When Li2SiO3 in Cmc21 is calculated with hybrid DFT (HSE06), the theoretical smallest direct band-gap energy Eg,dir is 7.50 eV.
We ran hybrid DFT (HSE06) on SnI2O6F2 in P21 and found that its theoretical smallest direct band-gap energy Eg,dir is 5.07 eV. In the lab, SnI2O6F2 (P21) shows a band gap of 4.08 eV.
We ran hybrid DFT (HSE06) on cubic Sm2O3 (remark: 4f levels left out) and found that its theoretical smallest direct band-gap energy Eg,dir is 5.32 eV. As measured, it has a band gap of 5.0 eV (cubic).
We ran hybrid DFT (HSE06) on BaAg2O2 in I41/amd and found that its theoretical smallest direct band-gap energy Eg,dir is 3.09 eV, its density ρ is 6.79 g/cm^3 and its energy above the lowest-energy combination of other phases is 14 meV per atom.
When RbKAu2Te2 in Pmma is calculated with r2SCAN+rVV10, the theoretical smallest direct band-gap energy Eg,dir is 1.05 eV.
When CsSrBi in P4/nmm is calculated with HSEsol, the theoretical smallest direct band-gap energy Eg,dir is 1.41 eV, the theoretical band gap including spin-orbit coupling is 0.95 eV, the density ρ is 4.89 g/cm^3 and the energy above the lowest-energy combination of other phases is -56 meV per atom.
When Tl3PaTe4 in I-43m is calculated with hybrid DFT (HSE06), the theoretical smallest direct band-gap energy Eg,dir is 0.79 eV.
We ran r2SCAN+U on Mn2F7 in C2 and found that its theoretical smallest direct band-gap energy Eg,dir is 1.29 eV.
We ran hybrid DFT (HSE06) on Rb3TaS4 in Pnma and found that its theoretical smallest direct band-gap energy Eg,dir is 3.83 eV.
When AlCrO3 in R-3 is calculated with hybrid DFT (HSE06), the theoretical smallest direct band-gap energy Eg,dir is 5.39 eV.
We ran hybrid DFT (HSE06) on CsIn3As2Se2 in I-4m2 and found that its theoretical smallest direct band-gap energy Eg,dir is 1.14 eV.
When NaVF3 in P6322 is calculated with r2SCAN+U, the theoretical smallest direct band-gap energy Eg,dir is 2.82 eV.
When KAuBr3 in I4/mmm is calculated with hybrid DFT (HSE06), the theoretical smallest direct band-gap energy Eg,dir is 0.54 eV.
When BaZnOTe in R3m is calculated with HSEsol, the theoretical smallest direct band-gap energy Eg,dir is 2.94 eV, the density ρ is 5.72 g/cm^3 and the energy above the lowest-energy combination of other phases is 26 meV per atom.
We ran hybrid DFT (HSE06) on YF3 in P63/m and found that its theoretical smallest direct band-gap energy Eg,dir is 10.61 eV, its density ρ is 4.49 g/cm^3 and its energy above the lowest-energy combination of other phases is 6 meV per atom. In experiments on YF3 (orthorhombic YF3 type, Pnma), the density is 5.069 g/cm³ (X-ray density, X-ray diffraction).
When Na2LiAgF6 in Fm-3m is calculated with DFT (r2SCAN), the theoretical smallest direct band-gap energy Eg,dir is 1.23 eV.
When KBiO2 in C2/c is calculated with hybrid DFT (HSE06), the theoretical smallest direct band-gap energy Eg,dir is 2.72 eV.
We ran hybrid DFT (HSE06) on Bi2GeO5 in Cmc21 and found that its theoretical smallest direct band-gap energy Eg,dir is 3.85 eV. As measured, Bi2GeO5 (orthorhombic, Cmc21) has an optical gap of 3.35 eV (powder, nanostructure, from absorption edge near 370 nm, nanosheet microflowers, UV-vis diffuse reflectance).
When Hg2TeO3 in Pma2 is calculated with hybrid DFT (HSE06), the theoretical smallest direct band-gap energy Eg,dir is 3.12 eV.
When SrNi2F6 in I-42m is calculated with DFT (r2SCAN), the theoretical smallest direct band-gap energy Eg,dir is 3.26 eV.
We ran r2SCAN+rVV10 on Li2MnZr2I12 in P-31m and found that its theoretical smallest direct band-gap energy Eg,dir is 1.49 eV.
We ran r2SCAN+rVV10 on LaTaO2F4 in I4/m and found that its theoretical smallest direct band-gap energy Eg,dir is 4.16 eV.
We ran hybrid DFT (HSE06) on ScBO3 in C2/c and found that its theoretical smallest direct band-gap energy Eg,dir is 6.29 eV.
We ran hybrid DFT (HSE06) on Al4O2(BO4)(BO3) in Cmc21 and found that its theoretical smallest direct band-gap energy Eg,dir is 7.28 eV.
We ran hybrid DFT (HSE06) on SmMoO4Cl in C2/m (remark: 4f levels left out) and found that its theoretical smallest direct band-gap energy Eg,dir is 4.32 eV.
We ran r2SCANh on Ca6N3IBr2 in P-3m1 and found that its theoretical smallest direct band-gap energy Eg,dir is 3.50 eV, its theoretical band gap including spin-orbit coupling is 3.20 eV, its density ρ is 3.73 g/cm^3 and its energy above the lowest-energy combination of other phases is 4 meV per atom.
When TlGa4As3S2 in P-4m2 is calculated with hybrid DFT (HSE06), the theoretical smallest direct band-gap energy Eg,dir is 1.20 eV.
We ran hybrid DFT (HSE06) on Cu2GaAlS4 in I-4 and found that its theoretical smallest direct band-gap energy Eg,dir is 2.61 eV.
When BiMgO(BO3) in Pnma is calculated with r2SCAN+rVV10, the theoretical smallest direct band-gap energy Eg,dir is 3.72 eV.
We ran hybrid DFT (HSE06) on Cs3Pb2F7 in Cmc21 and found that its theoretical smallest direct band-gap energy Eg,dir is 5.06 eV and its theoretical band gap including spin-orbit coupling is 4.19 eV.
We ran r2SCAN+rVV10 on Rb2NiCl6 in P63mc and found that its theoretical smallest direct band-gap energy Eg,dir is 1.03 eV.
When 1T-VCl2 is calculated with r2SCAN+U+rVV10, the theoretical smallest direct band-gap energy Eg,dir is 3.24 eV.